Computed values

Task: estimate the r2SCAN result for Hf6RhBi2 [P-62m].
Answer: mean Bader charge (Hf) 0.97 e, mean Bader charge (Rh) -2.50 e and mean Bader charge (Bi) -1.67 e

Task: estimate the r2SCAN result for Hf4VSn [C2/c].
Answer: calculated band gap 0.00 eV

Q: What does HSE06 give for Mg3Si2O5(OH)4 [P31m]?
A: The calculated least direct gap is 6.28 eV.

Task: estimate the r2SCAN result for WPt6Cu5 [Cmmm].
Answer: volume 13.8 Å³ per atom

Q: What does a hybrid's calculation of manganese's light (HSE06 ΔSCF on r2SCAN+U's structure, scaled to measurement) give for MgZnGaBr7 [Cc]?
A: The energy of Mn²⁺'s emission is 1.97 eV.

Task: estimate the r2SCAN result for CaMgP2O7 [P-1].
Answer: electron mass (at 18° from the normal to the ab plane) 0.47 m_e, electron mass (at 18° from [110]) 0.51 m_e and electron mass (at 15° from [1−1−1]) 0.56 m_e

Q: What does r2SCAN + SOC give for VFe6Si [P4/mmm]?
A: The orbital moments (spins along c, V) is -0.023 μB and the orbital moments (spins along a, V) is -0.024 μB.

Q: What does r2SCAN with HSE06 band edges give for N on the Se site in BaCuSeF [P4/nmm] (growth conditions giving the lowest defect formation energy)?
A: The formation energy with Fermi level in mid gap is 3.64 eV.